Calculated properties

[DFT-HSE06] tetragonal Ca3MgTe4 (space group #123): ε∞ = 6.32, n = 2.51, birefringence magnitude = 0.011, sub-bandgap reflectance = 0.186, electronic part of the polarisability (αel) = 37.3 Å³ per formula unit
[r2SCAN+rVV10 shifted to the HSE06 gap] SnGe3S4 (space group Pm): calculated absorption threshold measured from the band-gap energy = 0.50 eV, direct-transition absorption onset at α = 10 × 10⁴ cm⁻¹ = 2.42 eV, α_direct at λ = 589 nm = 2.5 per μm, ideal PCE at 0.5 μm absorber thickness (direct transitions only) = 17.2 %
[DFT-r2SCAN] hexagonal YV6Sn2Ge4 (space group #191): ratio of absorption cross-section to particle volume for a small sphere suspended in water at wavelengths of 400 to 700 nm = 13 μm²/μm³, ratio of absorption cross-section to particle volume for a small sphere suspended in water at wavelengths of 700 to 1350 nm = 5.5 μm²/μm³
[DFT-HSE06] In2(CN2)3 (space group R-3c): formation energy from the elements = 0.07 eV/atom
[DFT-r2SCAN] spinel silicon nitride: dNN(Si–N) = 1.77 angstrom
[DFT-r2SCAN] monoclinic Ca2ZnN2 (space group #12): atomic volume = 16.3 Å3/atom; vs lab value: Ca2ZnN2 (I4/mmm): volume 16.26 Å³/atom (diffraction)
[DFT-r2SCAN] orthorhombic Y3GaO6 (space group #36): Y root mean square displacement (1D RMSD) at 298 K = 0.065 angstrom, Ga root mean square displacement (1D RMSD) at 298 K = 0.067 angstrom, O root mean square displacement (1D RMSD) at 298 K = 0.077 angstrom
[DFT-r2SCAN] orthorhombic K2NaNpO5 (space group #71): average K Bader charge = 0.85 e, average Na Bader charge = 0.92 e, average Np Bader charge = 2.89 e, average O Bader charge = -1.10 e
[DFT-r2SCAN] monoclinic HfRuZn11 (space group #12): formation energy from the elements = -0.12 eV/atom
[DFT-r2SCAN] melt-quenched amorphous O0.6667Ge0.3333 (remark: a learned potential made the glass): total (electronic + ionic) dielectric constant = 5.36, high-frequency dielectric constant = 2.60
[DFT-r2SCAN] cubic Co3MnS4 (space group #215): ΘCW = -1250 K
[r2SCAN with HSE06 band edges] monoclinic CdPtGeO5 (space group #15), N substitutional on O (N_O), 8f (0.11, 0.21, 0.62), at equilibrium with the competing phases the host would decompose into (remark: further charges may be stable): defect formation energy of the -1 charge state for EF at the valence band edge = 5.03 eV
[DFT-r2SCAN] Sr2FeMoO6 (space group I4/m): magnetic moment per atom = 0.40 μB/atom; vs lab value: saturation moment per atom 0.35 μB (double perovskite, bulk, reduced by Fe/Mo anti-site disorder)
[DFT-HSE06] trigonal ordered Sn0.75Ge0.25S2 (space group #164): calculated direct band gap = 2.12 eV
[PET-OMat-S (machine-learned potential)] Cu2CdSiSTeSe2 (space group Cm): transverse sound velocity vt of the polycrystalline aggregate = 2.130 km/s, ΘD (elastic) = 248.5 K
[HISS] rhombohedral Sc3Pb2 (space group #166): atomic volume = 27.2 Å3/atom
[DFT-r2SCAN] Ba2SrTeO6 (space group C2/m): formation energy from the elements = -2.56 eV/atom
[DFT-r2SCAN] Fe5Ir (space group Cmmm): μ_0M_s = 2.30 T, electron spin polarisation at εF = -44 %
[DFT-r2SCAN] monoclinic Ba8PdAu2In (space group #10): electric field gradient (EFG) Vzz at palladium nuclei = -4.01 ×10²¹ V/m², EFG asymmetry parameter η at the Pd site = 0.23, modulus of the palladium nuclear quadrupole coupling e²Qq/h = 64.0 MHz, highest Pd NQR frequency = 19.0 MHz, electric field gradient (EFG) Vzz at indium nuclei = 9.04 ×10²¹ V/m², EFG asymmetry parameter η at the In site = 0.94
[rev-vdW-DF2] hexagonal HfSSe (space group #186): CBM effective mass = 0.51 m_e
[DFT-r2SCAN] orthorhombic V4BeC2 (space group #63): magnetic moment per atom = 0.00 μB/atom
[DFT-r2SCAN] monoclinic ScZr4Zn (space group #15): Sc 3d orbital occupancy per atom = 1.9, DOS-weighted average of E − EF over occupied Sc 3d states = -1.20 eV, Zr 4d orbital occupancy per atom = 3.2, DOS-weighted average of E − EF over occupied Zr 4d states = -1.21 eV, Zn 3d orbital occupancy per atom = 9.9, DOS-weighted average of E − EF over occupied Zn 3d states = -7.20 eV
[DFT-r2SCAN] chalcopyrite magnesium germanium arsenide, Cl substitutional on As (Cl_As), 1 of 16 replaced: cell spin magnetic moment = 2.001 μ_B, largest local magnetic moment (spin contribution) = 0.256 μ_B
[DFT-r2SCAN] rhombohedral PbMgO3 (space group #161), T/K = 300: ω at 50% κph accumulation = 58 cm-1, ω at 90% κph accumulation = 114 cm-1
[DFT-r2SCAN] rhombohedral ordered Hg0.6Mg0.4Te (space group #166) (remark: doubtful: the k-mesh, or the interpolation on it, may be too coarse): electronic DOS in a window of about ±0.2 eV centered on the Fermi energy = 0.408 states/eV per atom
[DFT-r2SCAN] pyrite-type SnO2 (space group Pa-3), +2.25% shear strain between [110] and [001] (remark: without LO-TO splitting): highest phonon wavenumber at q = 0 (without LO–TO splitting) = 658 cm-1; vs lab value: unstrained SnO2 (P42/mnm): highest zone-centre phonon 781 cm⁻¹ (Raman)
[r2SCAN with HSE06 band edges] AgMgAsO4 (space group I-4), Cr on Mg's site, in equilibrium with the phases into which the crystal would decompose (remark: further charges may be stable): defect formation energy of the 0 charge state for EF at the valence band edge = 2.37 eV
[DFT-r2SCAN] Sc3MgAu2 (space group Pmc21): ħω_p (intraband, unscreened) = 2.36 eV, minimum unscreened ħω_p over polarizations = 1.83 eV, lowest-energy plasmon = 12.37 eV, plasmonic figure of merit −ε′/ε″ at 633 nm = 0.02, solar absorptance of an opaque sample = 46 %, VLT (10 nm film) = 32 %
[r2SCAN+SOC] orthorhombic HfP2 (hafnium diphosphide) (space group #62), hole transport (remark: The undoped crystal's own electrons and holes change the coefficient by 10 μV/K or more up to 10²¹ per cm³ at 300 K, up to 10²¹ at 600 K and up to 10²¹ at 900 K, and the second set's often at heavier doping and lower temperature too. Those values, of which some even have their sign reversed, hang on the overlap, and on giving electrons and holes the same relaxation time. r2SCAN can close a real gap. HSE06 gives these bands no gap): S (600 K, doping 1e+18 cm⁻³) = -3 μV K⁻¹, S (600 K, doping 1e+19 cm⁻³) = -3 μV K⁻¹, S (600 K, doping 1e+20 cm⁻³) = -2 μV K⁻¹, S (600 K, doping 1e+21 cm⁻³) = 5 μV K⁻¹
[the study of a defect in DD-RSH-CAM (with r2SCAN's lattice and size correction)] monoclinic (NH4)2Cd4ClF9 (space group #11), F monovacancy (V_F): EA − E_VBM of the defect (DD-RSH-CAM) = 6.31 eV
[r2SCAN+rVV10] melt-quenched amorphous Si0.72H0.22N0.06 (1.981 g/cm3) (remark: a learned potential made the glass; this method failed its lab check; its conductivities tend to be low): AF thermal conductivity at 100 K = 0.325 W/mK, AF thermal conductivity at 150 K = 0.419 W/mK, AF thermal conductivity at 200 K = 0.473 W/mK, AF thermal conductivity at 250 K = 0.506 W/mK, AF thermal conductivity at 400 K = 0.550 W/mK, AF thermal conductivity at 500 K = 0.562 W/mK
[DFT-r2SCAN] tetragonal Mn2Co (space group #139): K0 = 122 GPa